## AmBr2 (Pnma)
r2SCAN+rVV10 shifted to the HSE06 gap results
calculated absorption onset relative to the band gap: 0.23 eV
absorption threshold for vertical transitions at α = 10 μm⁻¹: 2.60 eV
α_dir(589 nm): 0.00 per μm
limiting efficiency of a 0.5-micrometre-thick solar cell based on the direct absorption spectrum: 12.0 %

## Sc2TiTaN4 (P2/m)
r2SCAN meta-GGA results
unscreened Drude plasma energy: 6.05 eV
smallest principal Drude plasma energy ħω_p: 5.26 eV
lowest-energy plasmon: 15.33 eV
localised surface plasmon Q factor (−ε_1/ε_2) for 633 nm light: 1.9
α_s (opaque sample): 31 %
visible transmittance T_vis at a film thickness of 10 nm: 66 %

## GaCu2Ni9 (P4/mmm)
r2SCAN meta-GGA results
DOS at the Fermi level: 0.74 per eV per atom

## ordered HfTa0.5Nb0.5Ge (Immm)
r2SCAN meta-GGA results
volume per atom: 18.2 A^3/atom

## Ta4NbW4 (I4/mmm), (301) surface
r2SCAN meta-GGA results
specific surface energy: 2.93 J m-2

## Pb3O2 (Pmmn)
r2SCAN+rVV10 results
ρ_calc: 9.87 g/cm³
decomposition energy ΔE_d (compound minus competing phases): 14 meV/atom
crystal binding energy relative to isolated atoms: 4.00 eV per atom
DOS at the Fermi level: 0.11 per eV per atom

## In2AuAgSe4 (I-42m)
HSE06 hybrid DFT results
calculated E_g: 0.23 eV

## Nb2SnMg2O8 (C2/c)
r2SCAN meta-GGA results
d_NN(Nb–O): 1.82 Å
d_NN(Mg–O): 2.00 Å
d_NN(Sn–O): 2.40 Å

## TiCs6S4 (P6_3mc)
r2SCAN+rVV10 shifted to the HSE06 gap results
n_o(589 nm): 1.71
index of refraction for c-polarized light (589 nm): 2.10

## ZnIrGe (P4/nmm)
r2SCAN meta-GGA results
incompressibility: 152 GPa

## ordered GeSe0.5Te0.5 (R3m)
rev-vdW-DF2 results
Hill shear modulus: 14.44 GPa
Young's modulus (Voigt–Reuss–Hill average): 37.67 GPa
single-crystal elastic constant C11: 71.86 GPa
single-crystal elastic constant C12: 28.55 GPa
single-crystal elastic constant C13: 18.43 GPa

## a-Ge0.25Te0.38Se0.37
r2SCAN+rVV10 results
remark: a learned potential made the glass
volumetric mass density: 4.784 g/cm³
Young's modulus (Y): 16.707 GPa
average number of nearest neighbors per atom: 2.543
average nearest-neighbor bond length: 2.521 Å
ΔE_form: -0.074 eV per atom

## Ga2Al5 (R-3m)
r2SCAN meta-GGA results
interband ε_2 at 0.5 eV: 351
interband ε_2 at 0.75 eV: 104
interband ε_2 at 1 eV: 42
interband ε_2 at 1.25 eV: 21
interband ε_2 at 1.5 eV: 12
interband ε_2 at 2 eV: 5.1

## Sn4AgAuNi2 (C2/m)
r2SCAN meta-GGA results
Debye temperature derived from elastic moduli: 254.2 K

## AlInMgTe4 (I-4)
r2SCAN and r2SCAN+rVV10 results
remark: signs depend on the cell's orientation
ionic Pockels tensor component r63^ion: -0.99 pm/V
ionic Pockels tensor component r41^ion: -0.07 pm/V
ionic Pockels tensor component r13^ion: -0.05 pm/V
ionic Pockels tensor component r51^ion: -0.08 pm/V

## InF3 (R-3c)
DFT (PBEsol) results
conduction-band effective mass: 0.49 m_e

## CoAgF4 (Cmmm)
r2SCAN+U results
band gap pressure coefficient: -79.3 meV/GPa
calculated change in band gap per unit volumetric strain: 5.39 eV
calculated direct band gap deformation potential ∂E_g,dir/∂ln V: 5.34 eV
logarithmic volume derivative of the magnetic moment: 0.08
K: 68.0 GPa

## Tb15P14 (I4/m), (130) facet
r2SCAN meta-GGA results
specific surface energy: 0.83 J m-2

## TaLaBa2O6 (R-3), biaxial ε_∥ = -2%, (0001) plane
vdW-DF2 results
energy difference ΔE with respect to the unstrained lattice: 9.192 meV/atom
mean biaxial stress (tension positive): -4.111 GPa

## CuBiOS (C222_1)
HSE06 hybrid DFT results
calculated E_g: 1.85 eV
experiment: CuBiOS (tetragonal ZrCuSiAs type, P4/nmm): band gap = 1.1 eV (powder, 300 K, UV-Vis diffuse reflectance)

## AlAgGe2O6 (C2/c), N atom occupying an O lattice site (N_O), 8f site at (0.15, 0.46, 0.47), in equilibrium with the host's decomposition products
r2SCAN with HSE06 band edges results
remark: further charges may be stable
defect formation energy E^f for a mid-gap Fermi level: 4.32 eV

## CaZn2Si2O7·H2O (Aea2), at 300 K
r2SCAN meta-GGA results
volumetric heat capacity at constant volume: 2.40 MJ/(m³ K)

## Mo2WNb2 (I4/mmm)
PET-OMat-S (machine-learned potential) results
lowest optical-branch frequency at the BZ center (negative for an imaginary mode): 103.0 cm^-1

## CuAlBaAs2 (I-4m2)
PET-OMAD-S (machine-learned potential) results
volume per atom: 21.5 A^3/atom

## ordered CaAuSb0.75As0.25 (Imm2)
PET-OMat-S (machine-learned potential) results
lowest optical-branch frequency at the BZ center (negative for an imaginary mode): -43.35 cm^-1

## CuRuHfSc (P4mm)
r2SCAN meta-GGA results
shear modulus of elasticity: 64.2 GPa
Young's modulus (Y): 167 GPa
Poisson's coefficient ν: 0.30
ρ_calc: 9.56 g/cm³
K: 136 GPa
universal anisotropy factor A_U: 0.08

## Cr2CaO6 (C2/m)
r2SCAN+U results
effective hole mass parallel to b: 1.1 m_e

## Co2Te3 (R-3c)
r2SCAN meta-GGA results
logarithmic volume derivative of the magnetic moment: 2.09
K: 73.2 GPa

## AgTeO5N (Pbcn), (120) facet, terminated by a half-occupied layer of Ag2O4 over O, O, Te, O, N, N, O, Te, O, O, Ag2O4 and O, from the bulk band edges
HSE06 hybrid DFT results
surface ionization potential (IP): 6.98 eV

## SiSSe (I2_12_12_1)
r2SCAN meta-GGA results
lowest optical-branch frequency at the BZ center (negative for an imaginary mode): 72.85 cm^-1
mean κ_lat (T = 300 K): 7.914 W m-1 K-1
mean κ_lat of the monoisotopic crystal at room temperature: 8.222 W m-1 K-1

## C11H11ClFeSi (Cc)
r2SCAN+rVV10 results
electron effective mass at 14° from [101]: 3.9 m_e
electron effective mass at 16° from [10−1]: 12 m_e
m_e* along b: 47 m_e

## BaBe2VF8 (R-3)
r2SCAN+U results
site-projected magnetic moment of V: 2.31 μB